Simulation summary

| Crystal | Symmetry | Case | Method | Remark | Result | experiment |
|---|---|---|---|---|---|---|
| BaNi2Ge2 | Pnma | (110) surface, ending in Ge over Ba | DFT (r2SCAN) | - | vacuum work function 3.79 eV | - |
| NbFeRu2 | P4/mmm | - | DFT (r2SCAN) | - | E_form -0.20 eV atom⁻¹ | - |
| BeZnGe2As4 | I-4 | Al substituting for Zn, under the most favorable growth conditions for the defect | r2SCAN with HSE06 band edges | - | E_form at the VBM (q = +1) -0.20 eV; E_form at the VBM (q = 0) 1.08 eV | - |
| SnHgSe2 | R3m | two-dimensional crystal, 1-layer | DFT-LDA | - | cleaving energy 0.29 J/m² | - |
| BaSP2O8 | C2/m | - | DFT (r2SCAN) | doubtful | average electron effective mass 1.02 m_0 | - |
| Y3AgSn3 | C2/m | - | DFT (r2SCAN) | - | dNN(Ag–Sn) 2.72 Å; Sn–Sn nearest-neighbor distance 2.93 Å; dNN(Y–Sn) 3.09 Å | - |
| AgZn2InS4 | I-42m | - | HSE06 with spin-orbit coupling where it matters, at 300 K | - | HSE06 electron DOS mass 0.19 m_0 | - |
| NiAs-type palladium monotelluride | - | - | rev-vdW-DF2 | - | lowest zone-center optical phonon frequency (negative if imaginary) 85.12 cm-1 | - |
| Ti2Ni9Sb | P4/mmm | - | DFT (r2SCAN) | - | width of the photon-energy range with hyperbolic dispersion 0.00 eV; mean imaginary part of the interband dielectric function from 800 to 2500 nm 48 | - |
| SrCu2O2 | I4_1/amd | - | r2SCAN+SOC | - | SOC-induced valence-band spin splitting 0.00 meV; linear-in-k valence-band spin-splitting parameter 0.00 eV Å; spin splitting of the conduction band 0.00 meV; conduction-band spin-splitting constant α 0.00 eV Å | - |
| NaOCN | R3m | - | DFT (r2SCAN) | - | largest electro-optic tensor element rij 0.71 pm/V; largest product of the cubed refractive index and the Pockels coefficient 3.03 pm/V; largest electro-optic n³r normalised to the permittivity along the field 0.58 pm/V | - |
| PrHoSe3 | Cmcm | - | r2SCAN+rVV10 | - | volume 26.6 Å^3/atom | - |
| HfZrRh | Cmcm | - | DFT (r2SCAN) | - | dNN(Hf–Rh) 2.82 Å; dNN(Zr–Rh) 2.84 Å | - |
| Fe4Ni7Pt | P-1 | - | DFT (r2SCAN) | - | electronic DOS at the Fermi energy 0.73 per eV per atom | - |
| Ca3Cu4Ga4 | I-43m | - | DFT (r2SCAN) | - | λ at the reflectance dip 600 nm; reflectivity at the dip 57 % | - |
| Sn4Se3SC4N4F4 | Pm | -1.5% isotropic strain within the (001) plane | B3PW91 | - | calculated bandgap energy 3.74 eV | - |
| V3O2Te4 | C2/m | - | r2SCAN+rVV10 | - | 5p orbital population per Te atom (occupied states) 4.3; centroid of the occupied Te 5p PDOS (EF = 0) -2.62 eV | - |
| pyrite-type palladium diselenide | - | - | DFT (PBEsol) | - | volume 19.4 Å^3/atom | PdSe2 (Pbca): volume 21.20 Å³/atom (diffraction) |
| C6H4Cu2N2S2 | Ama2 | - | r2SCAN and r2SCAN+rVV10 | - | frequency of the highest polar LO mode 3214 cm-1 | - |
| nickel sulphide | P4_2/mnm | - | DFT (r2SCAN) | - | luminous transmittance T_lum for a 10 nm thin film 37 %; width of the photon-energy range with hyperbolic dispersion 0.00 eV; mean imaginary part of the interband dielectric function from 800 to 2500 nm 32 | - |
| cubic barium metastannate | Pm-3m | - | hybrid DFT (HSE06) | - | calculated lowest direct bandgap 3.08 eV; calculated band gap with SOC 2.64 eV | smallest direct gap 3.57 eV (cubic perovskite, single crystal, 300 K, STEM-EELS), band gap 3.0 eV |
| BaPbSnO4 | Cmcm | - | hybrid DFT (HSE06) | - | calculated bandgap energy 3.78 eV | - |
| CoNiGa2 | P4/mmm | - | DFT (r2SCAN) | - | volume 11.8 Å^3/atom | - |
| Ga3AsSe3 | Cm | at T = 300 K | r2SCAN+rVV10 | - | phonon thermal conductivity along the a axis 6.5 W/(m·K); lattice contribution to the b-axis thermal conductivity 12 W/(m·K); lattice thermal conductivity κl in the c direction 6.0 W/(m·K) | - |